Formula & Symmetry & Method & V/N [Å³ per atom] & expt. \\
\hline
Sr2K2NiO2S2 & I4/mmm & r2SCAN meta-GGA & 19.8 & - \\
VFe9Al2 & P4/mmm & r2SCAN meta-GGA & 12.1 & - \\
LaAc2P3 & Immm & r²SCAN+rVV10 & 30.0 & - \\
tetragonal CsAuI3 perovskite & I4/mmm & HSE06 hybrid DFT & 44.7 & volume 41.49 Å³/atom (297 K, diffraction) \\